DFT results

Calculations on a film of tetragonal yttrium disilicide (001) on cubic HoTl(100) with r2SCAN+rVV10 yield a work of separation of 3.10 J/m², a shortest distance across of 2.64 Å and a contact potential of 1.04 eV. With vdW-DF-cx, we obtain for C11b Ti2Pd a calculated band gap of 0.00 eV. With r2SCAN+rVV10 with HSE06 band edges, we obtain for monolayer tungsten ditelluride stacked on monolayer palladium diselenide an electron barrier from the lower sheet into the upper of 0.030 eV. With r2SCAN+SOC, we obtain for Ag6SiO4(SeO4) (I41/amd, no. 141) (remark: The undoped crystal's own electrons and holes change the coefficient by 10 μV/K or more up to 10²⁰ per cm³ at 300 K, up to 10²⁰ at 600 K and up to 10²¹ at 900 K, and the second set's often at heavier doping and lower temperature too. Those values, of which some even have their sign reversed, hang on the gap, and on giving electrons and holes the same relaxation time. r2SCAN can close a real gap. HSE06 gives these bands a gap of 0.81 eV) a undoped conductivity over relaxation time (a, 300 K) of 0.99 ×10¹⁸ per Ω m s, a undoped conductivity over relaxation time (a, 600 K) of 2.8 ×10¹⁸ per Ω m s, a undoped conductivity over relaxation time (a, 900 K) of 4.9 ×10¹⁸ per Ω m s, a undoped conductivity over relaxation time (c, 600 K) of 3.0 ×10¹⁸ per Ω m s and a undoped conductivity over relaxation time (c, 900 K) of 5.6 ×10¹⁸ per Ω m s. With PET-MAD-S 1.6 (machine-learned potential), we obtain for K3AsP2 (C2/c) a volume of 33.1 Å³/atom. Calculations on MgTa3B8 (P6/mmm, no. 191) with r2SCAN yield an electrons per atom (filled shells, Ta 5d) of 3.9, a band centre from the Fermi level (filled shells, Ta 5d) of -4.86 eV, an electrons per atom (filled shells, B 2p) of 2.6 and a band centre from the Fermi level (filled shells, B 2p) of -5.98 eV. With PBEsol, we obtain for Pb2CdTe3 (Immm, no. 71) a calculated band gap of 0.00 eV. With PBEsol, we obtain for LaSiAl3 (I4mm) a lowest optical phonon at the zone centre (negative if imaginary) of 128.5 cm⁻¹, a resistivity from phonons at 300 K (in the basal plane) of 28.29 μΩ cm, a resistivity from phonons at 300 K (along c) of 19.14 μΩ cm, an electron-phonon coupling constant λ of 0.550 and an electrons' mean free path at 300 K of 6.949 nm. With PBEsol+DMFT, we obtain for Ga substituting for Co (next to 4 Al, 4 Co and 4 Ta) in Ta2Co3Al3 (P-4m2) (1 in 12) a largest lasting moment of a d shell in the paramagnet of 0.542 μB and a largest instantaneous moment of a d shell of 1.528 μB. Calculations on negative charge carriers (e⁻) in CsLaCdTe3 (Cmcm, no. 63) with r2SCAN+SOC yield a highest power factor over relaxation time (300 K) of 6.6 ×10¹⁰ W/(m K² s), a highest power factor over relaxation time (600 K) of 14 ×10¹⁰ W/(m K² s) and a highest power factor over relaxation time (900 K) of 22 ×10¹⁰ W/(m K² s). Calculations on Sc2Tc3Ni (R-3m, no. 166) with r2SCAN yield an energy above competing phases of 11 meV/atom and a states at Fermi level of 0.82 per eV per atom. Calculations on Gd3GaO (Pm-3m, no. 221) (-3.6% uniaxial strain along [001]) with MACE-MPA-0 (machine-learned potential) (remark: not the ground state; without LO-TO splitting) yield a top optical phonon of 415 cm-1. With HSE06, we obtain for Ag3MnF8 (R-3, no. 148) a sizes of the largest moments within atomic spheres (Mn) of 2.60 μB, a sizes of the largest moments within atomic spheres (Ag) of 0.23 μB and a sizes of the largest moments within atomic spheres (F) of 0.12 μB. With HSE06, we obtain for C7H6MnN4O2 (P21/c) a calculated band gap of 3.54 eV. With r2SCAN, we obtain for trilithium niobate (I4/mmm, no. 139) (+0.75% biaxial strain in the (110) plane) a lowest optical phonon at the zone centre (negative if imaginary) of -162.4 cm⁻¹, a mean electronic relative permittivity of 4.496 and a long-wavelength refractive index (mean over directions) of 2.120. With PBEsol, we obtain for a LaYAgCu(110) slab (F-43m, no. 216) (12.7 Å film) a surface energy of 0.97 J/m2. Calculations on Co3Pt (P4/mmm, no. 123) with r2SCAN yield a largest atomic moment of 2.11 μB, a magnetisation of 1.48 T, a size of the spin polarisation at Fermi level of 64 % and a lead of parallel spins over the best other order of 20 meV per magnetic atom. As measured, Co3Pt (phase not stated) has a saturation magnetisation of 1.382 T (chemically ordered). With HSE06, we obtain for substitutional gallium next to substitutional tellurium in elemental silicon (remark: shallow levels aren't counted) a highest stable charge of 1 e and a lowest stable charge of 0 e. Calculations on NbGa3 on c-BN(110) with r2SCAN yield an interface energy of 3.62 J/m². Calculations on KFePt3O8 (Cm, no. 8) with r2SCAN yield a mean Bader charge (K) of 0.88 e, a mean Bader charge (Fe) of 1.87 e, a mean Bader charge (Pt) of 1.62 e and a mean Bader charge (O) of -0.95 e. Calculations on InAl3Sb4 (Pmn21, no. 31) with r2SCAN+rVV10 yield a shear modulus of 29 GPa and a Young's modulus of 74 GPa. With r2SCAN with HSE06 band edges, we obtain for fluorine substituting for sulfur in Mg3ZnS4 (P-43m, no. 215) (in the growth that favours it most) (remark: further charges may be stable) a formation energy with Fermi level in mid gap of 0.91 eV. Calculations on monolayer hafnium nitride chloride stacked on monolayer platinum diselenide with r2SCAN+rVV10 yield a binding energy of 12.91 meV/Å², a spacing of 3.46 Å and an interface dipole of -0.104 eV. With evGW0, we obtain for MgBe2S3 (Cc, no. 9) a calculated band gap of 5.10 eV. With r2SCAN shifted to the HSE06 gap, we obtain for CsAcTa2O7 (P4/mmm, no. 123) an onset of direct absorption at 1 per μm of 4.98 eV, a calculated onset above band gap of 1.05 eV, an onset of direct absorption at 10 per μm of 5.77 eV, a direct absorption at 589 nm of 0.00 per μm and an efficiency of an ideal solar cell 0.5 μm thick by direct absorption of 0.0 %. Calculations on Co2Ni3Cu (P-3m1, no. 164) with r2SCAN yield a states at the Fermi level of 0.85 per eV per atom. With r2SCAN, we obtain for Sr3Co4Si4 (I-43m, no. 217) a bulk modulus of 72 GPa. With r2SCAN, we obtain for Zn3AsCl3 (Pm, no. 6) a mean distance from Cl to its 2 nearest neighbours of 2.401 Å. With r2SCAN+rVV10, we obtain for YAuTe2 (Cc, no. 9) a nearest neighbours (Au–Te) of 2.68 Å and a nearest neighbours (Y–Au) of 3.03 Å. Calculations on Ca3In2Cl8 (C2/m, no. 12) with a hybrid's calculation of manganese's light (HSE06 ΔSCF on r2SCAN+U's structure, scaled to measurement) yield an energy of Mn²⁺'s emission of 1.952 eV. Calculations on Hf3TaZn2 (P4/mmm, no. 123) with r2SCAN yield an interband ε2 (0.5 eV) of 45, an interband ε2 (0.75 eV) of 27, an interband ε2 (1 eV) of 24, an interband ε2 (1.25 eV) of 23, an interband ε2 (1.5 eV) of 24 and an interband ε2 (2 eV) of 19. With r2SCAN, we obtain for CmAlH6 (R-3m, no. 166) an energy of formation of -0.33 eV/atom.